Computed values

Task: estimate the DFT-r2SCAN result for hexagonal PrNiP [P6₃/mmc].
Answer: energy above the hull (EAH) 11 meV atom⁻¹, density of states at the Fermi level 0.64 per eV per atom, Sommerfeld constant without mass enhancement 4.56 mJ/(mol K²) and ρ 6.84 g cm⁻³

Q: What does DFT-r2SCAN give for W₀.₆Zr₀.₂₄B₀.₁₆ metallic glass (remark: a learned potential made the glass)?
A: The density of states at the Fermi level is 0.64 per eV per atom and the Sommerfeld constant from the bare density of states is 1.8 ×10⁻⁴ k_B/K per atom.

Q: What does DFT-r2SCAN give for hexagonal AmIrIn [P-62m]?
A: The energy above the hull (EAH) is 0.0 meV atom⁻¹, the energy of cohesion is 4.53 eV atom⁻¹, the density of states at the Fermi level is 0.79 per eV per atom, the Sommerfeld constant without mass enhancement is 5.58 mJ/(mol K²), the ρ is 13.89 g cm⁻³ and the energy of formation including the spin-orbit interaction is -0.626 eV atom⁻¹.

Task: estimate the DFT-r2SCAN result for rhombohedral AuIn₂S [R-3m].
Answer: energy above the hull (EAH) 63 meV atom⁻¹, energy of cohesion 3.22 eV atom⁻¹, density of states at the Fermi level 0.28 per eV per atom, Sommerfeld constant without mass enhancement 2.64 mJ/(mol K²), ρ 8.70 g cm⁻³ and energy of formation including the spin-orbit interaction -0.427 eV atom⁻¹

Task: estimate the DFT-r2SCAN result for tetragonal MgPd₅P [P4/mmm].
Answer: energy above the hull (EAH) 0.0 meV atom⁻¹, energy of cohesion 4.26 eV atom⁻¹, density of states at the Fermi level 0.26 per eV per atom, Sommerfeld constant without mass enhancement 4.20 mJ/(mol K²) and ρ 9.25 g cm⁻³

Task: estimate the DFT-r2SCAN result for orthorhombic Re₅Co₂P₁₂ [Pnnm].
Answer: energy above the hull (EAH) 0.0 meV atom⁻¹, energy of cohesion 5.09 eV atom⁻¹, density of states at the Fermi level 0.24 per eV per atom, Sommerfeld constant without mass enhancement 10.8 mJ/(mol K²), ρ 8.75 g cm⁻³ and energy of formation including the spin-orbit interaction -0.442 eV atom⁻¹

Q: What does DFT-r2SCAN give for orthorhombic La₃Au₂Zn₉ [Immm]?
A: The energy above the hull (EAH) is 48 meV atom⁻¹, the energy of cohesion is 2.72 eV atom⁻¹, the density of states at the Fermi level is 0.56 per eV per atom, the Sommerfeld constant without mass enhancement is 18.6 mJ/(mol K²), the ρ is 8.52 g cm⁻³ and the energy of formation including the spin-orbit interaction is -0.452 eV atom⁻¹.

Q: What does DFT-r2SCAN give for rhombohedral SrCa₂Ag₂Al₇ [R-3m]?
A: The energy above the hull (EAH) is 0.0 meV atom⁻¹, the energy of cohesion is 3.41 eV atom⁻¹, the density of states at the Fermi level is 0.38 per eV per atom, the Sommerfeld constant without mass enhancement is 10.8 mJ/(mol K²) and the ρ is 3.83 g cm⁻³.

Task: estimate the PBEsol+DMFT result for tetragonal Pd₄Te [P-42₁c].
Answer: coefficient of the T-linear term in the electronic heat capacity 4.530 mJ/(mol K²)

Task: estimate the PBEsol+DMFT result for tetragonal Sc₃CoIn₂ [P4/mmm].
Answer: coefficient of the T-linear term in the electronic heat capacity 16.020 mJ/(mol K²)

Q: What does r²SCAN+rVV10 give for tetragonal La₅AlSe₄ [I4/m]?
A: The energy above the hull (EAH) is 34 meV atom⁻¹, the energy of cohesion is 5.45 eV atom⁻¹, the density of states at the Fermi level is 0.41 per eV per atom, the Sommerfeld constant without mass enhancement is 9.6 mJ/(mol K²) and the ρ is 5.91 g cm⁻³.

Task: estimate the DFT-r2SCAN result for MoAlB MAB phase [Cmcm].
Answer: energy above the hull (EAH) 0.0 meV atom⁻¹, energy of cohesion 5.62 eV atom⁻¹, density of states at the Fermi level 0.22 per eV per atom, Sommerfeld constant without mass enhancement 1.53 mJ/(mol K²) and ρ 6.41 g cm⁻³
Experimentally, it has a Sommerfeld coefficient of 1.941 mJ/(mol K²) (from the low-temperature heat capacity, on a polycrystal) and a density of 6.373 g/cm³.

Task: estimate the r²SCAN+rVV10 result for monoclinic Ba₆SbI₅ [C2/m].
Answer: energy above the hull (EAH) 0.0 meV atom⁻¹, energy of cohesion 3.57 eV atom⁻¹, density of states at the Fermi level 0.53 per eV per atom, Sommerfeld constant without mass enhancement 15.0 mJ/(mol K²), ρ 5.19 g cm⁻³ and energy of formation including the spin-orbit interaction -1.609 eV atom⁻¹

Q: What does DFT-r2SCAN give for tetragonal Bi₂PtO₄ [P4/ncc]?
A: The energy above the hull (EAH) is 27 meV atom⁻¹, the energy of cohesion is 4.14 eV atom⁻¹, the density of states at the Fermi level is 0.15 per eV per atom, the Sommerfeld constant without mass enhancement is 2.52 mJ/(mol K²), the ρ is 9.95 g cm⁻³ and the energy of formation including the spin-orbit interaction is -0.941 eV atom⁻¹.

Task: estimate the PBEsol+DMFT result for orthorhombic Sr₂Cu₂O₅ [Pbam] (-1% uniaxial strain along [001]).
Answer: coefficient of the T-linear term in the electronic heat capacity 2.646 mJ/(mol K²)

Task: estimate the PBEsol+DMFT result for rhombohedral Ru₂CoNi₂Al₃ [R3m] (+1% uniaxial strain along [1-100]).
Answer: coefficient of the T-linear term in the electronic heat capacity 91.36 mJ/(mol K²)

Task: estimate the DFT-r2SCAN result for BaMgGe [P4/nmm].
Answer: energy above the hull (EAH) 0.0 meV atom⁻¹, energy of cohesion 3.19 eV atom⁻¹, density of states at the Fermi level 0.08 per eV per atom, Sommerfeld constant without mass enhancement 0.54 mJ/(mol K²) and ρ 4.51 g cm⁻³
As measured, it has a density of 4.56 g/cm³ (anti-PbFCl type, from cell volume, X-ray).

Task: estimate the r²SCAN+rVV10 result for orthorhombic Ba₂TeSe₃ [Immm].
Answer: energy above the hull (EAH) 43 meV atom⁻¹, energy of cohesion 4.10 eV atom⁻¹, density of states at the Fermi level 0.15 per eV per atom, Sommerfeld constant without mass enhancement 2.10 mJ/(mol K²), ρ 5.33 g cm⁻³ and energy of formation including the spin-orbit interaction -1.583 eV atom⁻¹

Task: estimate the DFT-r2SCAN result for tetragonal InGa₂Al₂Sb₅ [I-4m2].
Answer: orientation-averaged linear thermal expansion coefficient αL(300 K) 4.866 ppm/°C, Grüneisen γ(300 K) 0.597, heat capacity Cp at 300 K 234.8 J/(mol K) and standard entropy at 298.15 K 374.8 J/(mol K)

Q: What does DFT-r2SCAN give for triclinic CuRuF₆ [P-1]?
A: The heat capacity at 50 K and constant volume is 31.2 J/(mol K), the heat capacity at 100 K and constant volume is 79.2 J/(mol K), the heat capacity at 200 K and constant volume is 137.6 J/(mol K), the heat capacity at 298 K and constant volume is 164.0 J/(mol K), the heat capacity at 600 K and constant volume is 188.8 J/(mol K) and the heat capacity at 1000 K and constant volume is 196.0 J/(mol K).

Task: estimate the r²SCAN+rVV10 result for monoclinic GeIrS₄ [C2/m].
Answer: energy above the hull (EAH) 90 meV atom⁻¹, energy of cohesion 4.37 eV atom⁻¹, density of states at the Fermi level 0.79 per eV per atom, Sommerfeld constant without mass enhancement 11.22 mJ/(mol K²), ρ 5.75 g cm⁻³ and energy of formation including the spin-orbit interaction -0.379 eV atom⁻¹

Task: estimate the DFT-r2SCAN result for orthorhombic Fe₃Rh₃Pd₂ [Immm].
Answer: energy above the hull (EAH) 50 meV atom⁻¹, energy of cohesion 4.96 eV atom⁻¹, density of states at the Fermi level 0.56 per eV per atom, Sommerfeld constant without mass enhancement 10.56 mJ/(mol K²) and ρ 10.29 g cm⁻³

Q: What does DFT-r2SCAN give for monoclinic FeRhIr₂ [C2/m]?
A: The energy above the hull (EAH) is 19 meV atom⁻¹, the energy of cohesion is 6.20 eV atom⁻¹, the density of states at the Fermi level is 0.78 per eV per atom, the Sommerfeld constant without mass enhancement is 7.32 mJ/(mol K²), the ρ is 16.49 g cm⁻³ and the energy of formation including the spin-orbit interaction is -0.115 eV atom⁻¹.

Q: What does DFT-r2SCAN give for orthorhombic lanthanum aluminium oxide (LaAlO₃) [Cmcm]?
A: The phonon contribution to the entropy (T = 50 K) is 6.0 J/(mol K), the phonon contribution to the entropy (T = 100 K) is 24.5 J/(mol K), the phonon contribution to the entropy (T = 200 K) is 63.5 J/(mol K), the phonon contribution to the entropy (T = 298 K) is 96.5 J/(mol K), the phonon contribution to the entropy (T = 600 K) is 169.5 J/(mol K) and the phonon contribution to the entropy (T = 1000 K) is 229.5 J/(mol K).

Q: What does PBEsol+DMFT give for tetragonal RbCo₂Se₂ [I4/mmm]?
A: The coefficient of the T-linear term in the electronic heat capacity is 35.020 mJ/(mol K²).

Task: estimate the DFT-r2SCAN result for orthorhombic HfTiB₄ [Immm].
Answer: energy above the hull (EAH) 28 meV atom⁻¹, energy of cohesion 7.03 eV atom⁻¹, density of states at the Fermi level 0.11 per eV per atom, Sommerfeld constant without mass enhancement 1.50 mJ/(mol K²), ρ 8.06 g cm⁻³ and energy of formation including the spin-orbit interaction -1.065 eV atom⁻¹

Q: What does DFT-r2SCAN give for MgCuSi2As4 [I-4]?
A: The energy above the hull (EAH) is 67 meV atom⁻¹, the energy of cohesion is 3.49 eV atom⁻¹, the density of states at the Fermi level is 0.65 per eV per atom, the Sommerfeld constant without mass enhancement is 12.24 mJ/(mol K²) and the ρ is 4.21 g cm⁻³.

Task: estimate the PET-OMAD-S (machine-learned potential) result for chalcopyrite magnesium silicon diphosphide (MgSiP2).
Answer: orientation-averaged linear thermal expansion coefficient αL(300 K) 3.907 ppm/°C, Grüneisen γ(300 K) 0.506, heat capacity Cp at 300 K 83.68 J/(mol K) and standard entropy at 298.15 K 91.96 J/(mol K)

Q: What does DFT-r2SCAN give for tetragonal NbVPd₂ [P4/mmm]?
A: The energy above the hull (EAH) is 83 meV atom⁻¹, the energy of cohesion is 5.08 eV atom⁻¹, the density of states at the Fermi level is 0.73 per eV per atom, the Sommerfeld constant without mass enhancement is 6.92 mJ/(mol K²) and the ρ is 9.69 g cm⁻³.

Q: What does DFT-r2SCAN give for hexagonal Sc₃InC₂ [P6₃/mmc]?
A: The energy above the hull (EAH) is 80 meV atom⁻¹, the energy of cohesion is 5.55 eV atom⁻¹, the density of states at the Fermi level is 0.27 per eV per atom, the Sommerfeld constant without mass enhancement is 3.90 mJ/(mol K²) and the ρ is 4.40 g cm⁻³.

Task: estimate the r²SCAN+rVV10 result for Al4SbAs3 [P-43m].
Answer: heat capacity at 50 K and constant volume 44.8 J/(mol K), heat capacity at 100 K and constant volume 96.0 J/(mol K), heat capacity at 200 K and constant volume 156.0 J/(mol K), heat capacity at 298 K and constant volume 176.8 J/(mol K), heat capacity at 600 K and constant volume 193.6 J/(mol K) and heat capacity at 1000 K and constant volume 197.6 J/(mol K)

Q: What does PBEsol+DMFT give for tetragonal Pd₆AuAg [P4/mmm]?
A: The coefficient of the T-linear term in the electronic heat capacity is 23.544 mJ/(mol K²).